Calculated properties

DD-RSH-CAM run on InGaO3 II, In-site Mg (Mg_In) finished: transition level above valence band (0/-1) = 1.89 eV, transition level below conduction band (0/-1) = 2.60 eV
SOGGA run on YZrAl4 in F-43m, No. 216 finished: density of states within about 0.2 eV of the Fermi level = 0.363 states/eV per atom, shear modulus (Hill average) = 85.84 GPa, Young's modulus (Hill average) = 201.5 GPa, elastic constant C11 = 227.6 GPa, elastic constant C12 = 40.59 GPa, elastic constant C44 = 81.08 GPa
DFT-PBEsol run on TaMoN2 in Pmm2, No. 25, Pmm2 configuration, 33% heteroatomic pairs finished: formation energy = -0.91 eV/atom
PBEsol+DMFT run on Cr4Al11 in P-1 finished: largest lasting moment of a d shell in the paramagnet = 1.703 μB, largest instantaneous moment of a d shell = 2.557 μB
r²SCAN+U run on KCrF6 in R-3, No. 148 finished: other spins edge below the valence band top = 1.36 eV, other spins edge above the conduction band bottom = 0.91 eV
hybrid DFT (HSE06) run on YSc2In3N6 in Pmmm, No. 47, N-site C (C_N) (next to 2 In and 4 Sc), substituted fraction x = 1/12 finished: computed widest gap near the Fermi level = 0.676 eV, computed gap between filled and empty levels = 0.000 eV
r²SCAN+U run on NiSb2F8 in C2/c, No. 15 finished: hole mass (along b) = 5.6 m_e, hole mass (at 16° from c) = 7.6 m_e, hole mass (at 16° from the normal to the bc plane) = 11 m_e
DFT (r2SCAN) run on Ga2S2Te in I41md, No. 109, Ga-site Hf (Hf_Ga), substituted fraction x = 1/16 finished: net spin moment of the cell = 1 μB, largest spin moment on one atom = 0.354 μB
hybrid DFT (HSE06) run on Y6Rh2Al5SnGe4 in Amm2, No. 38 finished: computed band gap = 0.00 eV
SOGGA run on SrCu2Si2 in I4/mmm, No. 139, (100)-oriented surface, thickness t = 4.1 Å finished: density of states within about 0.2 eV of the Fermi level = 0.645 states/eV per atom
r²SCAN+SOC run on ullmannite-type BiIrSe, free holes (remark: The undoped crystal's own electrons and holes change the coefficient by 10 μV/K or more up to 10¹⁸ per cm³ at 600 K and up to 10¹⁹ at 900 K, and the second set's often at heavier doping and lower temperature too. Those values hang on the gap, and on giving electrons and holes the same relaxation time. r2SCAN usually makes a gap too narrow. HSE06 gives these bands a gap of 1.00 eV) finished: highest power factor over relaxation time (300 K) = 15 ×10¹⁰ W/(m K² s), highest power factor over relaxation time (600 K) = 34 ×10¹⁰ W/(m K² s), highest power factor over relaxation time (900 K) = 46 ×10¹⁰ W/(m K² s)
r²SCAN+SOC run on Li3Zn2SbO6 in C2/m, No. 12, free holes finished: Seebeck coefficient at 300 K (doping 1e+18 per cm³) = 723 μV/K, Seebeck coefficient at 300 K (doping 1e+19 per cm³) = 526 μV/K, Seebeck coefficient at 300 K (doping 1e+20 per cm³) = 332 μV/K, Seebeck coefficient at 300 K (doping 1e+21 per cm³) = 166 μV/K
r²SCAN+rVV10 run on Rb2CuBr2Cl2 in Cmce, No. 64 finished: gap slope with pressure = -136 meV/GPa, computed gap slope with log volume = 2.61 eV, computed least direct gap slope with log volume = 2.18 eV, log moment slope with log volume = 0.11, hydrostatic bulk modulus = 19.3 GPa
DFT (r2SCAN) run on CaBe2Ge2-type YIr2Si2, (101)-oriented surface, terminated by half a layer of Y over IrSi finished: surface energy = 1.91 J/m2
r²SCAN and HSE06 run on Gd3Lu5O12 in P1, No. 1 (remark: signs depend on the cell's orientation) finished: piezoelectric strain coefficient (d21) = -0.1 pC/N, piezoelectric strain coefficient (d22) = -0.1 pC/N, piezoelectric strain coefficient (d23) = 0.3 pC/N, piezoelectric strain coefficient (d24) = 0.1 pC/N, piezoelectric strain coefficient (d25) = 0.1 pC/N, piezoelectric strain coefficient (d26) = 0.3 pC/N
DFT (r2SCAN) run on HfNi3 in R-3m, No. 166 finished: reflectance (450 nm) = 62 %, reflectance (550 nm) = 58 %, reflectance (633 nm) = 59 %, reflectance (650 nm) = 58 %
r²SCAN+rVV10 with HSE06 band edges run on TlLaGeSe4 in Pbca, N on Se's site, site 8c at 0.09 0.66 0.7 finished: transition level above valence band (+1/0) = 0.15 eV, transition level below conduction band (+1/0) = 1.84 eV, transition level above valence band (0/-1) = 0.23 eV, transition level below conduction band (0/-1) = 1.76 eV
r²SCAN+rVV10 run on a-Al–La–O–N (33 at.% Al, 12.2 at.% La, 29.1 at.% O and 25.8 at.% N) (remark: a learned potential made the glass) finished: electronic dielectric constant = 4.16, static dielectric constant = 16.0
DFT (r2SCAN) run on Pt6Cu5Sn in Cmmm, No. 65 finished: field gradient Vzz (Sn) = -7.31 ×10²¹ V/m², field gradient's asymmetry (Sn) = 0.08
DFT (r2SCAN) run on YPd4CuGa2 in R-3m, No. 166 finished: states at the Fermi level = 0.45 per eV per atom
MPB, on r²SCAN+rVV10 with the gap of HSE06 run on Sr4SeS3 in C2/m, No. 12 finished: shortest wavelength at which a waveguide's dispersion is anomalous = 765 nm
r²SCAN+U run on Li2FeF5 in C2/c, No. 15, temperature: 300 K finished: lattice thermal conductivity within one 100 nm grain (a) = 1.6 W/(m K), lattice thermal conductivity within one 100 nm grain (b) = 1.9 W/(m K), lattice thermal conductivity within one 100 nm grain (c) = 2.3 W/(m K)
DFT (r2SCAN) run on 1H-CaAlSi finished: wavelength (dip in reflectance) = 690 nm, reflectance (dip in reflectance) = 27 %
r²SCAN+rVV10 run on Cu2SnCl6 in R-3 finished: nearest neighbours (Cu–Cl) = 2.22 Å, nearest neighbours (Sn–Cl) = 2.48 Å
DFT (r2SCAN) run on ScRuIrSi in F-43m, No. 216 finished: nearest neighbours (Ru–Si) = 2.64 Å, nearest neighbours (Sc–Ir) = 2.64 Å, nearest neighbours (Sc–Ru) = 2.64 Å
DFT (r2SCAN) run on SrAu3Ge2 in C2/m, No. 12 finished: mean Bader basin volume (Sr) = 18.6 Å³, mean Bader basin volume (Au) = 23.9 Å³, mean Bader basin volume (Ge) = 18.9 Å³
DFT (r2SCAN) run on Hf3Cu4Sn4 in I-42m, No. 121 finished: states at the Fermi level per eV per atom of its element (Hf 5d) = 0.066, states at the Fermi level per eV per atom of its element (Cu 3d) = 0.007, states at the Fermi level per eV per atom of its element (Sn 5s) = 0.001, states at the Fermi level per eV per atom of its element (Sn 5p) = 0.032
r²SCAN+rVV10 run on Th(NO3)2(OH)2·2H2O in C2/c, No. 15 finished: highest phonon frequency = 3684 cm-1, highest longitudinal phonon frequency at gamma = 3684 cm-1, mean phonon frequency = 868 cm-1, Debye temperature of the mean phonon frequency = 1665 K, widest phonon gap = 1821 cm-1, zero point energy = 161.4 meV/atom
r²SCAN+rVV10 shifted to the HSE06 gap run on RbK2PaS4 in P2/m, No. 10 finished: refractive index at long wavelengths = 2.07, electronic permittivity = 4.27, refractive index at 589 nm = 2.17, birefringence at long wavelengths = 0.199, birefringence at 589 nm = 0.241, Abbe number = 12
SCAN run on CuInTe2 in I-42d finished: isotropic shear modulus = 22.2 GPa, isotropic Young's modulus = 57.9 GPa, isotropic Poisson's ratio = 0.303, elastic constant C11 = 68.0 GPa, elastic constant C12 = 40.1 GPa, elastic constant C13 = 39.6 GPa [measured: Young's modulus = 64 GPa (chalcopyrite, ultrasound), Poisson's ratio = 0.313]
r²SCAN+rVV10 run on Rb2HoYS4 in P2/m finished: distance to the next valence band = 0.00 eV
DFT (r2SCAN) run on Ca2Pt4GeAs3 in P-4m2, No. 115 finished: reflectance (450 nm) = 39 %, reflectance (550 nm) = 44 %, reflectance (633 nm) = 57 %, reflectance (650 nm) = 58 %